1. ordered Hf₀.₅Zr₁.₅Pd (P4mm, tetragonal): r²SCAN, harmonic, at constant volume constant-volume heat capacity at 298 K (r2SCAN, harmonic approximation) 72.3 J/(mol K)
2. CuCo₂(AsO₄)₂ (P1̄, triclinic): r²SCAN+U vibrational entropy at 50 K 17 J/(mol K), vibrational entropy at 100 K 65 J/(mol K), vibrational entropy at 200 K 166 J/(mol K), vibrational entropy at 298 K 252 J/(mol K), vibrational entropy at 600 K 442 J/(mol K), vibrational entropy at 1000 K 597 J/(mol K)
3. A15 Mo3Si (Pm-3n): r2SCAN heat capacity Cv at 50 K 11.6 J/(mol K), heat capacity Cv at 100 K 45.6 J/(mol K), heat capacity Cv at 200 K 78.8 J/(mol K), heat capacity Cv at 298 K 89.6 J/(mol K), heat capacity Cv at 600 K 97.2 J/(mol K), heat capacity Cv at 1000 K 98.8 J/(mol K); vs measured: heat capacity 93.12 J/(mol K) (295.99 K)
4. LaCr2Ge2C (P4/mmm): PBEsol+DMFT electronic specific heat coefficient Cel/T 40.704 mJ/(mol K²)
5. YRuZn4 (F-43m): r2SCAN E_above_hull 0.0 meV/atom, E_coh per atom 3.05 eV per atom, total DOS at the Fermi energy 0.53 per eV per atom, unrenormalised electronic heat capacity coefficient 7.50 mJ/(mol K²), crystal density 8.11 g cm⁻³
6. LaNiSi (P2₁/c, monoclinic): r2SCAN E_above_hull 0.0 meV/atom, E_coh per atom 5.17 eV per atom, total DOS at the Fermi energy 0.71 per eV per atom, unrenormalised electronic heat capacity coefficient 4.98 mJ/(mol K²), crystal density 6.20 g cm⁻³; vs measured: LaNiSi (I41md): Sommerfeld coefficient 8.88 mJ/(mol K²) (from the normal-state heat capacity, on a polycrystal)
7. Nb3RuIr2 (Cmmm): r2SCAN E_above_hull 66 meV/atom, E_coh per atom 7.08 eV per atom, total DOS at the Fermi energy 0.85 per eV per atom, unrenormalised electronic heat capacity coefficient 12.06 mJ/(mol K²), crystal density 13.36 g cm⁻³, formation enthalpy with spin-orbit coupling -0.444 eV per atom
8. Ta₄Mn₃Fe (Pmmm, orthorhombic): r2SCAN E_above_hull 27 meV/atom, E_coh per atom 5.87 eV per atom, total DOS at the Fermi energy 0.48 per eV per atom, unrenormalised electronic heat capacity coefficient 9.12 mJ/(mol K²), crystal density 13.86 g cm⁻³, formation enthalpy with spin-orbit coupling -0.110 eV per atom
9. ZrNi4Al8 (I4/mmm): r2SCAN E_above_hull 24 meV/atom, E_coh per atom 4.69 eV per atom, total DOS at the Fermi energy 0.46 per eV per atom, unrenormalised electronic heat capacity coefficient 14.2 mJ/(mol K²), crystal density 5.04 g cm⁻³
10. Ru₂Ge₃ (Pbcn, orthorhombic): r2SCAN heat capacity Cv at 50 K 26.0 J/(mol K), heat capacity Cv at 100 K 69.5 J/(mol K), heat capacity Cv at 200 K 105.0 J/(mol K), heat capacity Cv at 298 K 115.0 J/(mol K), heat capacity Cv at 600 K 122.0 J/(mol K), heat capacity Cv at 1000 K 124.0 J/(mol K)
11. NbPt₅Cu (P4/mmm, tetragonal): r2SCAN E_above_hull 77 meV/atom, E_coh per atom 5.96 eV per atom, total DOS at the Fermi energy 0.88 per eV per atom, unrenormalised electronic heat capacity coefficient 14.56 mJ/(mol K²), crystal density 17.13 g cm⁻³, formation enthalpy with spin-orbit coupling -0.408 eV per atom
12. V₆RuRh (Cmmm, orthorhombic): r2SCAN E_above_hull 38 meV/atom, E_coh per atom 5.29 eV per atom, total DOS at the Fermi energy 0.75 per eV per atom, unrenormalised electronic heat capacity coefficient 14.08 mJ/(mol K²), crystal density 8.02 g cm⁻³
13. Y₂MgIr₄Ge₃ (P4̄m2, tetragonal): r2SCAN E_above_hull 52 meV/atom, E_coh per atom 5.81 eV per atom, total DOS at the Fermi energy 0.50 per eV per atom, unrenormalised electronic heat capacity coefficient 11.7 mJ/(mol K²), crystal density 10.99 g cm⁻³, formation enthalpy with spin-orbit coupling -0.786 eV per atom
14. Mg4ZnTa3N8 (R-3m): r2SCAN E_above_hull 76 meV/atom, E_coh per atom 5.55 eV per atom, total DOS at the Fermi energy 0.16 per eV per atom, unrenormalised electronic heat capacity coefficient 6.2 mJ/(mol K²), crystal density 8.18 g cm⁻³, formation enthalpy with spin-orbit coupling -1.137 eV per atom
15. Ta6Fe7 (R-3m): PBEsol+DMFT electronic specific heat coefficient Cel/T 100.01 mJ/(mol K²)
16. Sc2Ag3 (I4/mmm): r2SCAN E_above_hull 21 meV/atom, E_coh per atom 3.59 eV per atom, total DOS at the Fermi energy 0.62 per eV per atom, unrenormalised electronic heat capacity coefficient 7.30 mJ/(mol K²), crystal density 7.17 g cm⁻³
17. MgPdAl (Pbcm, orthorhombic): r2SCAN E_above_hull 40 meV/atom, E_coh per atom 3.76 eV per atom, total DOS at the Fermi energy 0.25 per eV per atom, unrenormalised electronic heat capacity coefficient 1.80 mJ/(mol K²), crystal density 5.10 g cm⁻³
18. AgAu₂Zn (P4/mmm, tetragonal): r2SCAN E_above_hull 0.0 meV/atom, E_coh per atom 2.96 eV per atom, total DOS at the Fermi energy 0.25 per eV per atom, unrenormalised electronic heat capacity coefficient 2.40 mJ/(mol K²), crystal density 14.27 g cm⁻³, formation enthalpy with spin-orbit coupling -0.164 eV per atom
19. NpCu₄Al₈ (I4/mmm, tetragonal): r2SCAN E_above_hull 0.0 meV/atom, E_coh per atom 4.07 eV per atom, total DOS at the Fermi energy 0.23 per eV per atom, unrenormalised electronic heat capacity coefficient 7.0 mJ/(mol K²), crystal density 6.01 g cm⁻³, formation enthalpy with spin-orbit coupling -0.318 eV per atom
20. Y₃P₂Te (P3̄m1, trigonal): r2SCAN E_above_hull 11 meV/atom, E_coh per atom 5.41 eV per atom, total DOS at the Fermi energy 0.22 per eV per atom, unrenormalised electronic heat capacity coefficient 3.12 mJ/(mol K²), crystal density 5.07 g cm⁻³, formation enthalpy with spin-orbit coupling -1.844 eV per atom
21. LaNiIn₅ (P4/mmm, tetragonal): r2SCAN E_above_hull 4 meV/atom, E_coh per atom 3.36 eV per atom, total DOS at the Fermi energy 0.48 per eV per atom, unrenormalised electronic heat capacity coefficient 7.91 mJ/(mol K²), crystal density 7.72 g cm⁻³
22. Ni2GaAl2 (P-3m1): r2SCAN E_above_hull 10 meV/atom, E_coh per atom 4.43 eV per atom, total DOS at the Fermi energy 0.25 per eV per atom, unrenormalised electronic heat capacity coefficient 2.95 mJ/(mol K²), crystal density 5.91 g cm⁻³
23. NbRuSi₂ (Pnma, orthorhombic): PBEsol, harmonic top-to-bottom frequency ratio of the lowest-lying gap in the PBEsol phonon spectrum (1 when there is no gap) 1.11, zero-point vibrational energy calculated with PBEsol 46.8 meV/atom, vibrational contribution to the entropy at T = 298 K from DFT-PBEsol 97.6 J/(mol K)
24. MgCu₂Zn₁₀ (Fmmm, orthorhombic): r2SCAN E_above_hull 38 meV/atom, E_coh per atom 1.92 eV per atom, total DOS at the Fermi energy 0.30 per eV per atom, unrenormalised electronic heat capacity coefficient 9.1 mJ/(mol K²), crystal density 7.14 g cm⁻³